{"formula": "AgHgNO3", "sg": "#187", "xc": "HSE06+D3", "computed band gap [eV]": 2.48}
{"formula": "Br2HfLu2O4", "sg": "#139", "xc": "PBE", "computed band gap [eV]": 3.90}
{"formula": "aluminum arsenide", "case": "+4.5% shear strain between [110] and [001]", "xc": "LDA (VWN)", "computed band gap [eV]": 1.12, "experiment": "unstrained AlAs (F-43m): band gap 2.16 eV (298 K)"}
{"formula": "PbAs2O6", "sg": "P-31m", "xc": "HSE06@PBE", "computed band gap [eV]": 3.39}
{"formula": "rubidium telluride", "sg": "#225", "case": "on the lattice of K2Te", "xc": "PBE0", "computed band gap [eV]": 3.66, "experiment": "unstrained Rb2Te (phase not stated): band gap 3.3 eV"}
{"formula": "argutite (germanium dioxide)", "case": "+3% biaxial strain in the (001) plane, other dimensions held", "xc": "HSE03", "computed band gap [eV]": 2.71, "experiment": "unstrained GeO2 (rutile, P42/mnm): band gap 4.68 eV"}
{"formula": "RbS2Sb", "sg": "#2", "xc": "r²SCAN", "computed band gap [eV]": 2.22}
{"formula": "BaSbS2F", "sg": "P21", "xc": "HSE06", "computed band gap [eV]": 2.48}
{"formula": "lithium antimonate", "sg": "#161", "xc": "r2SCAN+rVV10", "computed band gap [eV]": 2.84}
{"formula": "BiO4U", "sg": "#166", "xc": "r2SCAN+U", "computed band gap [eV]": 0.86}
{"formula": "CHfN2Zr2", "sg": "#164", "xc": "PBE", "computed band gap [eV]": 0.00}
{"formula": "monoclinic sodium antimony disulfide", "xc": "HSE06", "computed band gap [eV]": 1.68, "experiment": "band gap 1.73 eV (monoclinic, powder, 300 K, UV-Vis diffuse reflectance)"}
{"formula": "BaCu2", "sg": "#191", "xc": "PBE", "computed band gap [eV]": 0.00}
{"formula": "C2PtU2", "sg": "#139", "xc": "r²SCAN", "computed band gap [eV]": 0.00, "experiment": "band gap 0 eV (tetragonal, a metal, no gap)"}
{"formula": "3C-silicon carbide", "case": "at 10 GPa", "xc": "PBE0@PBE", "computed band gap [eV]": 2.88, "experiment": "SiC (3C, F-43m) at ambient pressure: band gap 2.2 eV (298 K)"}
{"formula": "ordered Ga0.75Al1.25O3", "sg": "#146", "xc": "HSE06", "computed band gap [eV]": 6.43}
{"formula": "KNaSe", "sg": "Pnma", "xc": "r²SCAN", "computed band gap [eV]": 2.74}
{"formula": "Ge4MoTi", "sg": "#123", "xc": "RPBE", "computed band gap [eV]": 0.00}
{"formula": "Ti2ZnN", "sg": "P63/mmc", "xc": "r²SCAN", "computed band gap [eV]": 0.00}
{"formula": "alpha-tin", "sg": "#227", "case": "+2.4% biaxial strain in the (111) plane", "xc": "PBEsol", "computed band gap [eV]": 0.00, "experiment": "unstrained Sn (α, Fd-3m): band gap 0.0 eV (300 K)"}
{"formula": "scheelite-type BaMoO4", "sg": "I41/a", "xc": "HSE06", "computed band gap [eV]": 5.73, "experiment": "band gap 4.43 eV (Urbach fit of absorption edge)"}
{"formula": "rubidium hexafluorotantalate", "sg": "#148", "xc": "HSE06", "computed band gap [eV]": 8.61}
{"formula": "spinel MgSc2Se4", "sg": "Fd-3m", "xc": "HSE06", "computed band gap [eV]": 2.02, "experiment": "optical gap 2.3 eV (a weak edge, below a stronger one near 2.8 eV, at 295 K, from a Tauc plot of absorption, on a powder)"}
{"formula": "CHf3N2", "sg": "#182", "case": "(10-10) surface, 14.2 Å film", "xc": "r²SCAN", "computed band gap [eV]": 0.00}